{"formula": "Bi4Au3Y3", "sg": "#220", "case": "T/K = 300", "xc": "r²SCAN+rVV10", "median mean free path of heat carriers [nm]": 51, "median group velocity v_g of the heat carriers [km/s]": 1.7, "median phonon lifetime (heat-carrying modes) [ps]": 28}
{"formula": "InBiSr2S5", "sg": "#36", "xc": "r²SCAN+rVV10", "minimum In–S interatomic distance [Å]": 2.41, "minimum Bi–S interatomic distance [Å]": 2.61, "minimum Sr–S interatomic distance [Å]": 3.02}
{"formula": "W2Zr(110) surface", "sg": "#227", "case": "half a layer of W termination above ZrW", "xc": "r2SCAN", "direction-averaged surface stress (tensile positive) [N/m]": 2.8}
{"formula": "Y6C2O", "sg": "C2/m", "xc": "r²SCAN+rVV10", "EFG V_zz (C) [×10²¹ V/m²]": 0.59, "quadrupole asymmetry parameter for carbon": 0.65, "EFG V_zz (O) [×10²¹ V/m²]": -1.18, "quadrupole asymmetry parameter for oxygen": 0.14, "size of the O NMR quadrupolar coupling C_Q [MHz]": 0.727, "highest nuclear quadrupole resonance frequency of oxygen [MHz]": 0.217}
{"formula": "C14H10O4N2", "sg": "#2", "xc": "r²SCAN+rVV10", "valence-band separation E_v1 − E_v2 [eV]": 0.26}
{"formula": "ZnTbPO", "sg": "#166", "xc": "r2SCAN", "electron effective mass m* [m0]": 0.84}
{"formula": "Ag5Al3", "sg": "P1", "xc": "r2SCAN", "DOS(E_F) [per eV per atom]": 0.23}
{"formula": "BiAuAg", "sg": "#216", "case": "197Au Mössbauer spectrum", "xc": "r2SCAN", "QS(Au) [mm/s]": 0.00}
{"formula": "Ta2V3Si", "sg": "P63/mmc", "xc": "r2SCAN", "modulus of rigidity [GPa]": 77, "Young's modulus of elasticity [GPa]": 205}
{"formula": "GeSe/ZrS3 vdW heterojunction", "xc": "HSE06 with r²SCAN's spin-orbit shift", "remark": "unreliable, as it has next to no gap", "theoretical band gap of ZrS3 [eV]": 2.01, "theoretical band gap of GeSe [eV]": 1.82}
{"formula": "Nb3Ir", "sg": "Pm-3n", "case": "Pb substituting for Nb, 1 in 24", "xc": "PET-MAD-S 1.6 (machine-learned potential)", "substitution energy E_sub [eV]": 1.32}
{"formula": "Rh3La7", "sg": "#186", "xc": "r2SCAN", "plasma frequency [eV]": 1.9, "⟨v_F²⟩^(1/2) [×10⁶ m/s]": 0.21, "spin-summed density of states at the Fermi energy [per eV per atom]": 0.96, "λ_ep": 0.87, "transport e-ph coupling strength (λ_tr)": 0.86, "energy below which phonons contribute 50% of the transport coupling constant λ_tr [meV]": 7.1, "experiment": "electron–phonon coupling constant = 0.64 (by McMillan's formula, McMillan formula from Tc and heat-capacity Debye temperature)"}
{"formula": "IrNd3O7", "sg": "#14", "xc": "r2SCAN", "remark": "4f levels left out", "formation energy relative to the convex hull [meV atom⁻¹]": 0.0, "crystallographic density D_x [g/cm³]": 7.96, "net magnetisation without the 4f contribution [μB per formula unit]": 0.00, "E_form (SOC) [eV/atom]": -2.812}
{"formula": "Zn2ScGe", "sg": "#123", "xc": "r2SCAN", "EFG V_zz (Sc) [×10²¹ V/m²]": 0.47, "quadrupole asymmetry parameter for scandium": 0.00, "size of the Sc NMR quadrupolar coupling C_Q [MHz]": 2.48, "highest nuclear quadrupole resonance frequency of scandium [MHz]": 0.531, "EFG V_zz (Zn) [×10²¹ V/m²]": -2.76, "quadrupole asymmetry parameter for zinc": 0.94}
{"formula": "MnHBr4", "sg": "#2", "xc": "r²SCAN+U+rVV10", "net magnetization [Bohr magnetons per atom]": 0.00}
{"formula": "Na2CaC2O6", "sg": "#148", "xc": "r2SCAN", "minimum C–O interatomic distance [Å]": 1.29, "minimum Ca–O interatomic distance [Å]": 2.33, "minimum Na–O interatomic distance [Å]": 2.34}
{"formula": "Zn2BaSb2", "sg": "#62", "xc": "r²SCAN+SOC", "remark": "The undoped crystal's own electrons and holes change the coefficient by 10 μV/K or more up to 10¹⁹ per cm³ at 300 K, up to 10²⁰ at 600 K and up to 10²⁰ at 900 K, and the second set's often at heavier doping and lower temperature too. Those values, of which some even have their sign reversed, hang on the overlap, and on giving electrons and holes the same relaxation time. r2SCAN can close a real gap. HSE06 gives these bands a gap of 0.05 eV", "intrinsic Seebeck coefficient at 300 K with DOS scattering [uV/K]": -54, "intrinsic Seebeck coefficient at 600 K with DOS scattering [uV/K]": -59, "intrinsic Seebeck coefficient at 900 K with DOS scattering [uV/K]": -56}
{"formula": "TbK3Si2O7", "sg": "#193", "xc": "r2SCAN", "remark": "4f levels left out", "linear pressure coefficient of E_g [meV/GPa]": 27.2, "theoretical ∂E_g/∂(ln V) [eV]": -2.61, "theoretical derivative of the smallest direct gap with respect to ln V [eV]": -2.61, "bulk modulus B [GPa]": 96.0}
{"formula": "BiCuS2", "sg": "R-3m", "xc": "r²SCAN+rVV10", "formation energy relative to the convex hull [meV atom⁻¹]": 130, "cohesion energy [eV/atom]": 3.45, "crystallographic density D_x [g/cm³]": 5.23, "E_form (SOC) [eV/atom]": -0.157, "experiment": "BiCuS2 (Pnma): formation enthalpy = -138.2 kJ/mol, or -0.3581 eV/atom (298 K, EMF); BiCuS2 (emplectite, Pnma): density = 6.38 g/cm³"}
{"formula": "C10H20Cl3NbO2", "sg": "#2", "xc": "r²SCAN+rVV10", "formation energy relative to the convex hull [meV atom⁻¹]": 153, "cohesion energy [eV/atom]": 4.27, "crystallographic density D_x [g/cm³]": 1.78}
{"formula": "CsIO3", "sg": "R3m", "xc": "r2SCAN", "average ε_∞": 3.191, "orientationally averaged refractive index in the long-wavelength limit": 1.786, "optical birefringence (extraordinary minus ordinary)": -0.115}
{"formula": "Au5Y2F21", "sg": "#13", "xc": "r2SCAN", "formation energy relative to the convex hull [meV atom⁻¹]": 0.0, "cohesion energy [eV/atom]": 3.69, "crystallographic density D_x [g/cm³]": 6.10, "E_form (SOC) [eV/atom]": -2.143}
{"formula": "HgTbKBr6", "sg": "#163", "xc": "r²SCAN+rVV10 shifted to the HSE06 gap", "refractive index n (λ → ∞)": 1.88, "high-frequency relative permittivity": 3.54, "optical constant n at 589 nm": 1.95, "Δn(λ → ∞)": 0.034, "Δn(589 nm)": 0.047, "V_d": 18}
{"formula": "NiP3/Si (111)", "xc": "r²SCAN with HSE06 band edges", "remark": "this method failed its lab check", "n-type barrier height [eV]": 0.43, "p-type barrier height [eV]": 0.68}
{"formula": "CuPd2Fe", "sg": "#123", "case": "uniaxial strain ∥ [001]: +1.5%, transverse dimensions constant", "xc": "PBEsol", "lowest zone-center optical phonon frequency (negative if imaginary) [cm^-1]": 104.9}
{"formula": "B2AsN", "sg": "#115", "case": "+0.5% isotropic strain within the (001) plane", "xc": "PBEsol", "lowest zone-center optical phonon frequency (negative if imaginary) [cm^-1]": 305.6}
{"formula": "germanium-I", "case": "substitutional Ga next to substitutional Ga", "xc": "HSE06", "remark": "shallow levels aren't counted", "minimum stable charge [e]": -2}
{"formula": "rhombohedral samarium oxyfluoride", "xc": "r2SCAN", "EFG V_zz (O) [×10²¹ V/m²]": -0.41, "quadrupole asymmetry parameter for oxygen": 0.00, "size of the O NMR quadrupolar coupling C_Q [MHz]": 0.251, "highest nuclear quadrupole resonance frequency of oxygen [MHz]": 0.075, "EFG V_zz (F) [×10²¹ V/m²]": 0.86, "quadrupole asymmetry parameter for fluorine": 0.00}
{"formula": "double perovskite strontium yttrium tantalate", "xc": "an optimally tuned hybrid (PBE-based)", "SR exact-exchange weight from optimal tuning [%]": 26.3, "⟨r²⟩ − ⟨r⟩² of the Wannier function used for tuning [Å²]": 1.25}
{"formula": "Mn6N", "sg": "#162", "case": "-1.6% isotropic strain within the (0001) plane", "xc": "HSE06", "theoretical E_g [eV]": 0.00}
{"formula": "LaCrP2O8", "sg": "#147", "xc": "r²SCAN+U", "P 3p orbital occupancy per atom": 1.0, "mean energy of the filled phosphorus 3p states measured from the valence band edge [eV]": -5.66, "O 2p orbital occupancy per atom": 5.0, "mean energy of the filled oxygen 2p states measured from the valence band edge [eV]": -3.37}
{"formula": "C19H16N2O4", "sg": "#1", "xc": "r²SCAN+rVV10 shifted to the HSE06 gap", "refractive index n (λ → ∞)": 1.88, "high-frequency relative permittivity": 3.55, "optical constant n at 589 nm": 1.98, "Δn(λ → ∞)": 0.618, "Δn(589 nm)": 0.780, "direct-transition absorption onset at α = 1 × 10⁴ cm⁻¹ [eV]": 3.18}